Laboratory data

PrMg3 (Fm-3m, 16 atoms per cell, diffraction) by measurement -> cell volume 403.3 Å³
Cs2Mo6S6 (Tl2Mo6Se6 type, P63/m, Z = 1, single crystal, X-ray diffraction) by measurement -> cell volume 328.6 Å³
Al7Cu2Fe (tetragonal, P4/mnc, Z = 4) by measurement -> cell volume 597 Å³
ZrBr (R-3m, hexagonal axes, Z = 6, diffraction) by measurement -> cell volume 298.3 Å³
Bi3BTeO9 (P63, Z = 2, 293 K, diffraction) by measurement -> cell volume 391.2 Å³
PuSi (Pnma, Z = 4, diffraction) by measurement -> cell volume 174.8 Å³
BN (cubic, F-43m, Z = 4) by measurement -> cell volume 46.66 Å³
ThOSe (PbFCl type, P4/nmm, Z = 2) by measurement -> cell volume 114.6 Å³
MnSi (P213, 8 atoms per cell, diffraction) by measurement -> cell volume 94.58 Å³
LuPt3 (Pm-3m, Z = 1, diffraction) by measurement -> cell volume 65.3 Å³
KClO4 (cubic, F-43m, Z = 4, 583 K, X-ray powder diffraction) by measurement -> cell volume 423.6 Å³
Sr2C5PO8NH8 (P-1, Z = 2, 295 K, diffraction) by measurement -> cell volume 546.3 Å³